For Co, the electron affinity is 64 kJ/mol.

Tables give the electron affinity of Ni as 112 kJ/mol.

In the gas phase, Cu has an electron affinity of 119 kJ/mol as a free atom.

Zn has no positive electron affinity: its atomic anion is unbound.